Q: What does HSE06@PBE give for Zr2GeSiO8 in I-4?
A: The computed band gap is 6.2 eV.

Task: estimate the HISS result for CMn2Sb in P6_3/mmc (remark: doubtful: it relaxed to a cell whose proportions differ from the given one's by over 8%).
Answer: computed band gap 0.0 eV

Task: estimate the rVV10 result for ScGeSe3 in Cmc21 (+0.5% biaxial strain in the (010) plane).
Answer: computed band gap 0.0 eV

Q: What does DD-r2SCANH give for C14H16Cl2N2O6 in P-1 (-1.2% biaxial strain in the (100) plane)?
A: The computed band gap is 4.1 eV.

Q: What does DFT-HSE06 give for Cr5Sc in C2/m?
A: The computed band gap is 0.0 eV.

Task: estimate the evGW0 result for CsYTe3O8 in R-3 (on the r2SCAN structure).
Answer: computed band gap 5.6 eV

Task: estimate the HISS result for ClInS4Sb2 in C2/m (at the r2SCAN+rVV10 geometry).
Answer: computed band gap 2.5 eV
Experiment gives it a band gap of 1.8 eV (UV-vis diffuse reflectance).

Task: estimate the DFT-HSE06 result for HfOTi in P3m1 (constrained to the HfZrO lattice).
Answer: computed band gap 0.0 eV

Q: What does DFT-HSE06 give for AgCuSe in Cm?
A: The computed band gap is 1.0 eV.

Task: estimate the r2SCAN+D3(BJ) result for 2H-S2W.
Answer: computed band gap 1.1 eV
As measured, it has a band gap of 1.35 eV (2H, single crystal, 300 K, indirect, optical absorption).

Q: What does DFT-HSE06 give for ZnNi4O8 in R-3m?
A: The computed band gap is 1.5 eV.

Task: estimate the DFT-HSE06 result for ordered RbGaSi0.5Ge0.5 in P-6m2.
Answer: computed band gap 0.5 eV

Task: estimate the B3PW91 result for ordered Hf0.5Zr0.5Mo2O8 in C2.
Answer: computed band gap 4.6 eV

Task: estimate the r2SCAN0 result for AlBr4Cl2Lu in C2.
Answer: computed band gap 6.2 eV

Task: estimate the PBE0 result for Ag2BiCl6Tl in R3.
Answer: computed band gap 4.5 eV

Q: What does r2SCAN+D3(BJ)-ATM give for a (11-20)-oriented ClF2K surface in R-3m (6.5 Å thick film)?
A: The computed band gap is 3.6 eV.